DFT (r2SCAN) predicts that BaPt$_{2}$GaSi (P4/nmm) has a bulk modulus of 101 GPa.
r²SCAN with spin–orbit coupling predicts that CoAuS2 (R-3m) (remark: The undoped crystal's own electrons and holes change the coefficient by 10 μV/K or more up to 10¹⁹ per cm³ at 600 K and up to 10²⁰ at 900 K, and the second set's often at heavier doping and lower temperature too. Those values, of which some even have their sign reversed, hang on the gap, and on giving electrons and holes the same relaxation time. r2SCAN usually makes a gap too narrow. HSE06 gives these bands a gap of 1.19 eV) has a undoped conductivity over relaxation time (a, 300 K) of 0.00029 ×10¹⁸ per Ω m s, a undoped conductivity over relaxation time (a, 600 K) of 0.082 ×10¹⁸ per Ω m s, a undoped conductivity over relaxation time (a, 900 K) of 0.75 ×10¹⁸ per Ω m s, a undoped conductivity over relaxation time (c, 300 K) of 0.00060 ×10¹⁸ per Ω m s, a undoped conductivity over relaxation time (c, 600 K) of 0.16 ×10¹⁸ per Ω m s and a undoped conductivity over relaxation time (c, 900 K) of 1.4 ×10¹⁸ per Ω m s.
r²SCAN+rVV10 gives Ba$_{3}$SrCa$_{2}$W$_{2}$O$_{12}$ (Pm) a volume of 14.5 Å³/atom.
r²SCAN+U+rVV10 gives Cu$_{3}$(TeO$_{3}$)$_{2}$Cl$_{2}$ (C2/m) a theoretical band gap of 1.79 eV.
HSE06 with spin–orbit coupling gives holes in HgCd2O3 (R-3m) a Seebeck coefficient at 600 K (doping 1e+18 per cm³) of 794 μV/K, a Seebeck coefficient at 600 K (doping 1e+19 per cm³) of 596 μV/K, a Seebeck coefficient at 600 K (doping 1e+20 per cm³) of 397 μV/K and a Seebeck coefficient at 600 K (doping 1e+21 per cm³) of 201 μV/K.
DFT (r2SCAN) predicts that RhCu5 (R32) has a shear modulus of 55.2 GPa, a Young's modulus of 150 GPa, a Poisson ratio of 0.36, a density of 9.73 g/cm³, a hydrostatic bulk modulus of 178 GPa and a universal anisotropy index of 0.43.
DFT (r2SCAN) gives the (110) facet of Sr$_{2}$Ca$_{2}$In$_{2}$N (I4$_{1}$/amd) (film 9.1 angstroms in thickness) a theoretical band gap of 0.00 eV.
DFT-PBEsol gives CaPbCu$_{4}$O$_{6}$ (Pmm2) a formation energy of -1.08 eV/atom.
HSE06+BSE predicts that spinel CdGa2O4 (Fd-3m) has a refractive index at 589 nm with excitons of 2.076.
DFT (r2SCAN) predicts that YPd$_{2}$AgGa$_{2}$ (P$\bar{3}$m1) has a colour CIELAB (L*) of 88, a colour CIELAB (a*) of -6, a colour CIELAB (b*) of 33 and a colour CIELAB (C*) of 33.
DFT (r2SCAN) predicts that the (01$\bar{1}$2) facet of Ba$_{4}$HfO$_{6}$ (R$\bar{3}$c) (terminated by half a plane of Ba over O, from the bulk band edges) has a surface electron affinity of -1.45 eV.
r²SCAN+U predicts that CaMnO$_{3}$ (P6$_{3}$22) has an electrons per atom (filled shells, Mn 3d) of 4.8, a band centre from the valence band top (filled shells, Mn 3d) of -3.52 eV, an electrons per atom (filled shells, O 2p) of 5.1 and a band centre from the valence band top (filled shells, O 2p) of -2.14 eV.
As measured, Cd0.25Zn0.75S (alloy, P63mc) has a band gap of 3.2 eV (film, optical absorption). DD-r²SCANH gives Zn$_{3}$CdS$_{4}$ (P$\bar{4}$3m) a theoretical band gap of 3.47 eV.
DFT (r2SCAN) gives Y$_{4}$Ru$_{3}$Pt (P4/mmm) a plasma frequency of 5.26 eV, a rms Fermi velocity of 6.41 ×10⁵ m/s, a resistivity times mean free path of 12.4 ×10⁻¹⁶ Ω m², a lowest plasma frequency of 5.19 eV, a highest plasma frequency of 5.30 eV and a resistivity times mean free path along best axis of 12.1 ×10⁻¹⁶ Ω m².
mBEEF predicts that Ce$_{2}$TeH$_{4}$ (R$\bar{3}$m) has a volume of 15.8 Å³/atom.
DFT (r2SCAN) gives Rh$_{3}$SnBi$_{2}$ (Cmcm) an electrons per atom (filled shells, Bi 6s) of 1.7, a band centre from the Fermi level (filled shells, Bi 6s) of -11.50 eV, an electrons per atom (filled shells, Bi 6p) of 3.0 and a band centre from the Fermi level (filled shells, Bi 6p) of -3.67 eV.
DFT (r2SCAN) predicts that SrSnS3 (Cmcm) (at 300 K) has a median speed (heat carriers along the best direction) of 2.1 km/s and a median lifetime (heat carriers along the best direction) of 7.4 ps.
DFT (r2SCAN) gives Hf$_{2}$TiNbO (P4/mmm) an absorption of a small sphere in water (400 to 700 nm) of 16 μm²/μm³ and an absorption of a small sphere in water (700 to 1350 nm) of 4.4 μm²/μm³.
r²SCAN+rVV10 with HSE06 band edges predicts that a lithium-for-magnesium substitution in MgZnSe$_{2}$ (I$\bar{4}$2d) (at the chemical potential limit most favorable to the defect) (remark: further charges may be stable) has a formation energy with Fermi level in mid gap of 0.06 eV.
r²SCAN+rVV10 gives AlSiS (R$\bar{3}$m) (remark: without LO-TO splitting) a highest zone-center phonon frequency of 525 cm-1.
DFT (r2SCAN) gives BaMnRhO$_{6}$ (P312) an electrons per atom (filled shells, Ba 5p) of 5.9, a band centre from the valence band top (filled shells, Ba 5p) of -10.75 eV, an electrons per atom (filled shells, Mn 3d) of 4.8, a band centre from the valence band top (filled shells, Mn 3d) of -3.44 eV, an electrons per atom (filled shells, Rh 4d) of 6.5 and a band centre from the valence band top (filled shells, Rh 4d) of -4.70 eV.
DFT (r2SCAN) predicts that Sr$_{2}$YF$_{8}$ (P$\bar{1}$) has an energy above hull of 79 meV/atom, a cohesive energy of 5.23 eV/atom and a density of 4.57 g/cm³.
HSE06 with r²SCAN's spin-orbit shift predicts that monolayer WSe$_{2}$ stacked on monolayer BiTeCl (remark: unreliable, as it has next to no gap) has a theoretical lower sheet's gap of 1.54 eV and a theoretical upper sheet's gap of 1.72 eV.
rev-vdW-DF2 predicts that K$_{2}$HfF$_{4}$BrCl (Cm) (external pressure of 3 GPa) has a theoretical band gap of 5.12 eV.